Simulation summary

* β-Ta₂N(112̄1̄) on top of hexagonal WC(101̄0): r2SCAN+rVV10 work per unit area to separate the interface into two free surfaces 5.69 J m⁻², minimum interfacial distance 2.04 angstrom, work function difference (Ta₂N minus WC) -1.18 eV
* BaIn₂Te₄ in Cccm, No. 66: r2SCAN+rVV10 F_vib(50 K) 16 meV/atom, F_vib(100 K) 7 meV/atom, F_vib(200 K) -25 meV/atom, F_vib(298 K) -69 meV/atom, F_vib(600 K) -248 meV/atom, F_vib(1000 K) -547 meV/atom
* Cs2MgZnCl6 in R-3m: r2SCAN+rVV10 electron DOS effective mass 0.62 mₑ, effective density of states at the conduction band edge at 300 K 1.2e+19 per cm³, spacing of the two lowest CBs 0.83 eV, hole mass 3.3 mₑ, density of states effective mass of holes 2.7 mₑ, valence-band effective DOS at 300 K 1.1e+20 per cm³
* Li3LaBi2 in P-3m1: HSE06 average volume per atom 24.2 A^3/atom [experiment: volume = 24.06 Å³/atom (200 K, diffraction)]
* Mo₂S₃ (201̄) in P2₁/m, No. 11, S-terminated, with a half-occupied layer of S and Mo beneath: r2SCAN E_vac − EF 4.85 eV
* Ho2UO6 in Immm: r2SCAN effective mass of electrons along the crystallographic a axis 1.3 mₑ, electron effective mass along the b axis 23 mₑ
* RhO₂ in R3̄m, No. 166: HISS computed E_gap 0.00 eV
* MgRhPt₂ in Cmmm, No. 65: r2SCAN elastic shear modulus 101 GPa, Young's modulus E 261 GPa, Poisson's ratio 0.29, mass density 14.5 g/cm3, bulk modulus 209 GPa, universal anisotropy factor AU 0.57
* ordered CuVSe₁.₅S₁.₅ in Pm, No. 6, uniaxial strain ε = -0.75% along [001]: rev-vdW-DF2 average volume per atom 17.8 A^3/atom
* Sc₄TiN₅ in I4/mmm, No. 139: r2SCAN mass density 4.52 g/cm3, formation energy with respect to competing phases 15 meV/atom, energy of cohesion 6.60 eV per atom, electronic DOS g(EF) 0.15 per eV per atom
* SrTb₂O₄ in Pnma, No. 62: an optimally tuned hybrid (PBE-based) (remark: 4f levels left out) computed Eg^dir − Eg (optimally tuned hybrid) 0.00 eV, tuned SR EXX fraction 26.3 %, second central moment of the Wannier function used in the tuning procedure 1.30 Å²
* HfMoSi (110) in Pnma, No. 62: r2SCAN surface formation energy 2.63 J m⁻²
* NaCl-type InSe, P = 1.5 GPa: r2SCAN D(E) averaged from about 0.2 eV below to about 0.2 eV above EF 0.473 states/eV per atom, mean magnitude of the group velocity on the Fermi surface 8.645 10⁵ m/s, shear modulus (VRH average) 16.49 GPa, Young's modulus (Voigt–Reuss–Hill average) 45.61 GPa, elastic constant C11 86.66 GPa, elastic constant C12 53.84 GPa
* Bi₂SbTe₃ in P3̄m1, No. 164: HSE06+D3 computed E_gap 0.00 eV
* MnRhTe in F4̄3m, No. 216: PBEsol lowest ω_opt(Γ) (< 0 if imaginary) 170.2 cm⁻¹
* RuIn3 in P42/mnm: rVV10 longitudinal acoustic velocity (vL) 4.20 km s⁻¹, transverse sound velocity vt 2.38 km s⁻¹, TD 273 K [experiment: Debye temperature = 258 K (single crystal, calorimetric, specific heat)]